Simulation summary

Q: What does r2SCAN give for PdV2O6 (space group C2/c, monoclinic)?
A: The constant-volume heat capacity at 50 K is 31.5 J/(mol K), the constant-volume heat capacity at 100 K is 74.7 J/(mol K), the constant-volume heat capacity at 200 K is 131.4 J/(mol K), the constant-volume heat capacity at 298 K is 162.9 J/(mol K), the constant-volume heat capacity at 600 K is 202.5 J/(mol K) and the constant-volume heat capacity at 1000 K is 216.0 J/(mol K).

Q: What does r2SCAN give for Ba2CuOsO6 (space group I4/mmm)?
A: The constant-volume heat capacity at 50 K is 51 J/(mol K), the constant-volume heat capacity at 100 K is 112 J/(mol K), the constant-volume heat capacity at 200 K is 181 J/(mol K), the constant-volume heat capacity at 298 K is 211 J/(mol K), the constant-volume heat capacity at 600 K is 238 J/(mol K) and the constant-volume heat capacity at 1000 K is 245 J/(mol K).

Q: What does r2SCAN give for Cu3Au-type MnZn3?
A: The constant-volume heat capacity at 50 K is 28.0 J/(mol K), the constant-volume heat capacity at 100 K is 66.8 J/(mol K), the constant-volume heat capacity at 200 K is 89.6 J/(mol K), the constant-volume heat capacity at 298 K is 94.8 J/(mol K), the constant-volume heat capacity at 600 K is 98.4 J/(mol K) and the constant-volume heat capacity at 1000 K is 99.2 J/(mol K).

Q: What does r2SCAN give for Zr5NiSb3 (space group P63/mcm, hexagonal)?
A: The constant-volume heat capacity at 50 K is 68.4 J/(mol K), the constant-volume heat capacity at 100 K is 153.9 J/(mol K), the constant-volume heat capacity at 200 K is 202.5 J/(mol K), the constant-volume heat capacity at 298 K is 214.2 J/(mol K), the constant-volume heat capacity at 600 K is 222.3 J/(mol K) and the constant-volume heat capacity at 1000 K is 223.2 J/(mol K).

Q: What does r2SCAN give for Mg6PdO8 (space group Fm-3m, cubic)?
A: The constant-volume heat capacity at 50 K is 12 J/(mol K), the constant-volume heat capacity at 100 K is 68 J/(mol K), the constant-volume heat capacity at 200 K is 201 J/(mol K), the constant-volume heat capacity at 298 K is 274 J/(mol K), the constant-volume heat capacity at 600 K is 345 J/(mol K) and the constant-volume heat capacity at 1000 K is 363 J/(mol K).

Task: estimate the r2SCAN+U result for holmium chromate(V) (HoCrO4) (space group I4122, tetragonal).
Answer: constant-volume heat capacity at 50 K 18.6 J/(mol K), constant-volume heat capacity at 100 K 52.2 J/(mol K), constant-volume heat capacity at 200 K 92.4 J/(mol K), constant-volume heat capacity at 298 K 112.2 J/(mol K), constant-volume heat capacity at 600 K 136.8 J/(mol K) and constant-volume heat capacity at 1000 K 144.6 J/(mol K)

Q: What does r2SCAN+U give for NiB4O7 (space group Cmcm)?
A: The constant-volume heat capacity at 50 K is 6 J/(mol K), the constant-volume heat capacity at 100 K is 30 J/(mol K), the constant-volume heat capacity at 200 K is 92 J/(mol K), the constant-volume heat capacity at 298 K is 148 J/(mol K), the constant-volume heat capacity at 600 K is 238 J/(mol K) and the constant-volume heat capacity at 1000 K is 274 J/(mol K).

Q: What does r2SCAN+rVV10 give for alpha-Bi2O2(SeO3)?
A: The constant-volume heat capacity at 50 K is 51.2 J/(mol K), the constant-volume heat capacity at 100 K is 92.0 J/(mol K), the constant-volume heat capacity at 200 K is 138.4 J/(mol K), the constant-volume heat capacity at 298 K is 162.4 J/(mol K), the constant-volume heat capacity at 600 K is 188.0 J/(mol K) and the constant-volume heat capacity at 1000 K is 195.2 J/(mol K).

Measurements on CaMoO4 (I41/a) find a heat capacity of 114.3 J/(mol K) (298.15 K, low-temperature calorimetry).
Task: estimate the r2SCAN result for CaMoO4 (space group I41/amd).
Answer: constant-volume heat capacity at 50 K 24.0 J/(mol K), constant-volume heat capacity at 100 K 58.8 J/(mol K), constant-volume heat capacity at 200 K 96.0 J/(mol K), constant-volume heat capacity at 298 K 113.4 J/(mol K), constant-volume heat capacity at 600 K 136.2 J/(mol K) and constant-volume heat capacity at 1000 K 144.6 J/(mol K)

Q: What does r2SCAN+rVV10 give for NaLaSe2 (space group R-3m)?
A: The constant-volume heat capacity at 50 K is 40.8 J/(mol K), the constant-volume heat capacity at 100 K is 76.4 J/(mol K), the constant-volume heat capacity at 200 K is 92.8 J/(mol K), the constant-volume heat capacity at 298 K is 96.8 J/(mol K), the constant-volume heat capacity at 600 K is 98.8 J/(mol K) and the constant-volume heat capacity at 1000 K is 99.6 J/(mol K).

Q: What does r2SCAN give for Sr2Si2O5(OH)2·H2O (space group Fdd2, orthorhombic)?
A: The constant-volume heat capacity at 50 K is 38 J/(mol K), the constant-volume heat capacity at 100 K is 102 J/(mol K), the constant-volume heat capacity at 200 K is 181 J/(mol K), the constant-volume heat capacity at 298 K is 229 J/(mol K), the constant-volume heat capacity at 600 K is 309 J/(mol K) and the constant-volume heat capacity at 1000 K is 350 J/(mol K).

Task: estimate the r2SCAN+rVV10 result for BaSr2CaSb2O (space group I4mm).
Answer: constant-volume heat capacity at 50 K 75.6 J/(mol K), constant-volume heat capacity at 100 K 126.7 J/(mol K), constant-volume heat capacity at 200 K 157.5 J/(mol K), constant-volume heat capacity at 298 K 166.6 J/(mol K), constant-volume heat capacity at 600 K 172.2 J/(mol K) and constant-volume heat capacity at 1000 K 173.6 J/(mol K)

Q: What does r2SCAN+U give for Ba3Cr2WO9 (space group P63/mmc)?
A: The constant-volume heat capacity at 50 K is 54 J/(mol K), the constant-volume heat capacity at 100 K is 130 J/(mol K), the constant-volume heat capacity at 200 K is 238 J/(mol K), the constant-volume heat capacity at 298 K is 296 J/(mol K), the constant-volume heat capacity at 600 K is 350 J/(mol K) and the constant-volume heat capacity at 1000 K is 364 J/(mol K).

Q: What does r2SCAN give for La2MnTiS6 (space group P21/c)?
A: The constant-volume heat capacity at 50 K is 64 J/(mol K), the constant-volume heat capacity at 100 K is 144 J/(mol K), the constant-volume heat capacity at 200 K is 211 J/(mol K), the constant-volume heat capacity at 298 K is 231 J/(mol K), the constant-volume heat capacity at 600 K is 245 J/(mol K) and the constant-volume heat capacity at 1000 K is 248 J/(mol K).

Q: What does r2SCAN+rVV10 give for Pt2Se3S (space group P-3m1)?
A: The constant-volume heat capacity at 50 K is 35.4 J/(mol K), the constant-volume heat capacity at 100 K is 85.8 J/(mol K), the constant-volume heat capacity at 200 K is 126.6 J/(mol K), the constant-volume heat capacity at 298 K is 138.6 J/(mol K), the constant-volume heat capacity at 600 K is 147.0 J/(mol K) and the constant-volume heat capacity at 1000 K is 148.8 J/(mol K).

Q: What does r2SCAN give for Dy3CuSiS7 (space group P63, hexagonal)?
A: The constant-volume heat capacity at 50 K is 71 J/(mol K), the constant-volume heat capacity at 100 K is 156 J/(mol K), the constant-volume heat capacity at 200 K is 238 J/(mol K), the constant-volume heat capacity at 298 K is 266 J/(mol K), the constant-volume heat capacity at 600 K is 290 J/(mol K) and the constant-volume heat capacity at 1000 K is 296 J/(mol K).